DFT results

| formula | symmetry | system | functional | remark | result | lab value |
|---|---|---|---|---|---|---|
| CaGeWO6 | P-31c | - | DFT-r2SCAN | - | quadrupole coupling size (O) 2.49 MHz; highest NQR line (O) 0.698 MHz | - |
| BaAl3Si | I4mm | - | DFT-r2SCAN | - | electrons per atom (filled shells, Ba 5p) 5.9; band centre from the Fermi level (filled shells, Ba 5p) -13.93 eV; electrons per atom (filled shells, Al 3p) 2.3; band centre from the Fermi level (filled shells, Al 3p) -3.63 eV; electrons per atom (filled shells, Si 3p) 3.2; band centre from the Fermi level (filled shells, Si 3p) -3.47 eV | - |
| KAu3S2 | R-3m | - | DFT-PBEsol | without LO-TO splitting | highest zone-center phonon 242 cm⁻¹ | - |
| La2SnO5 | Pbam | - | DFT-r2SCAN | - | strongest infrared line 269 cm-1; strongest infrared line's intensity 1883 km/mol; total infrared intensity 7154 km/mol; highest polar longitudinal frequency 606 cm-1 | - |
| Ta6Ni3Pt | Amm2 | - | OFR2 | doubtful: it includes the strain energy of another functional's geometry | formation energy -0.25 eV per atom | - |
| Tl3BSe3 | P21/m | Tl vacancy, site 2e at 0.19 0.25 0.02, in the growth that favours it most | r2SCAN+rVV10 with HSE06 band edges | - | formation energy with Fermi level at valence band top (charge 0) 0.87 eV; formation energy with Fermi level at valence band top (charge -1) 0.88 eV | - |
| Y0.892Sc0.108N | Fm-3m | random solid solution | DFT-r2SCAN | - | mixing energy 23.9 meV/atom; interaction parameter 0.497 eV per shared site; density 5.69 g/cm³; volume above Vegard's law 0.3 % | - |
| Sr2BiI | R-3m | - | PET-OMat-S (machine-learned potential) | - | volume 42.2 Å³ per atom | - |
| Ba3ZnO4 (10-11) surface | R-3c | a half layer of BaZnO termination above Ba | DFT-r2SCAN | - | surface energy 0.82 J/m² | - |
| Na3UO4 | I4/mmm | - | DFT-PBEsol | - | volume 13.3 Å³ per atom | - |
| ordered CdTe0.75Se0.25 | Pmm2 | Te-on-Cd antisite (Te_Cd), site 1a at 0 0 0 | r2SCAN+rVV10 with HSE06 band edges | further charges may be stable | zero phonon line (electron capture at charge +1) 0.88 eV; relaxation energy (electron capture at charge +1) 0.42 eV; mean phonon energy (electron capture at charge +1) 14 meV; lower bound on the Huang Rhys factor (electron capture at charge +1) 30.5; classical barrier to nonradiative capture (electron capture at charge +1) 0.13 eV; emission peak if radiative (electron capture at charge +1) 0.46 eV | - |
| YCuAu4Zn2 | R-3m | - | DFT-r2SCAN | - | states at the Fermi level 0.37 per eV per atom | - |
| Li2SnI6 | P-31m | - | r2SCAN+rVV10 shifted to the HSE06 gap | - | theoretical onset above band gap 0.16 eV; onset of direct absorption at 10 per μm 2.35 eV; direct absorption at 589 nm 5.6 per μm; efficiency of an ideal solar cell 0.5 μm thick by direct absorption 27.0 % | - |
| MgIrAs | Pnma | - | DFT-r2SCAN | - | unscreened plasma energy of free electrons 3.07 eV; least unscreened plasma energy over polarisations 2.51 eV; lowest plasmon 19.70 eV; sunlight absorbed by an opaque piece 52 %; daylight through a 10 nm film 34 %; width of hyperbolic range 0.00 eV | - |
| RbLaSe2 | R-3m | - | DFT-HSE06 | - | theoretical smallest direct gap 3.420 eV; hole mass (harmonic mean over directions) 0.587 m_e | - |
| KZn4P3 | R-3m | - | DFT-r2SCAN | - | volume 19.9 Å³ per atom | volume 20.19 Å³/atom (200 K, diffraction) |
| IrSbP | P21/c | - | DFT-r2SCAN | - | formation energy -0.64 eV per atom | - |
| UPTe | I4/mmm | neutral P-on-Te antisite, 30-atom cell | OFR2 | - | density of states within about 0.4 eV of the Fermi level 1.289 states/eV per atom; spin polarisation near the Fermi level 63.76 %; net spin moment of the cell 16.6 μB; largest spin moment on one atom 1.704 μB | - |
| ScAs on Cd2SeTe(110) | - | - | r2SCAN with HSE06 band edges | this method failed a lab check: a barrier's change between two contacts on one III–V crystal; this method failed a lab check: a barrier's change between two nitrides or other such compounds on Si or Ge | hole barrier 1.32 eV | - |
| Cu7Ag | P-1 | - | DFT-r2SCAN | - | field gradient Vzz (Ag) -0.64 ×10²¹ V/m²; field gradient's asymmetry (Ag) 0.94 | - |
| ordered Mg0.2Zn0.8Te | P3m1 | temperature: 300, mass of: Mg, mass: 65.4 | Boltzmann equation in r2SCAN+rVV10, with Mg's mass set to 65.4 | - | mean lattice thermal conductivity at 300 K by the Boltzmann equation in r2SCAN, with one element's mass changed 9.84 W/(m K); lattice thermal conductivity in its best direction at 300 K by the Boltzmann equation in r2SCAN, with one element's mass changed 11.23 W/(m K); lattice thermal conductivity in its worst direction at 300 K by the Boltzmann equation in r2SCAN, with one element's mass changed 7.07 W/(m K); ratio of the best direction's lattice thermal conductivity to the worst's at 300 K by the Boltzmann equation in r2SCAN, with one element's mass changed 1.59; mean lattice thermal conductivity with one isotope of each element at 300 K by the Boltzmann equation in r2SCAN, with one element's mass changed 10.19 W/(m K); mean width of the phonons, as a share of their frequency, at 300 K by the Boltzmann equation in r2SCAN, with one element's mass changed 1.09 % | - |
| MoGa3Al | R-3m | - | r2SCAN+rVV10 | - | density 5.58 g/cm³; energy above competing phases 70 meV/atom; cohesive energy 3.90 eV/atom | - |
| TbAu2In | Fm-3m | - | DFT-r2SCAN | - | electrons per atom (filled shells, In 5p) 2.4; band centre from the Fermi level (filled shells, In 5p) -3.08 eV | - |
| ScRh3Ge2 | P63/mmc | - | DFT-r2SCAN | - | nearest neighbours (Rh–Ge) 2.47 Å; nearest neighbours (Sc–Rh) 2.86 Å | - |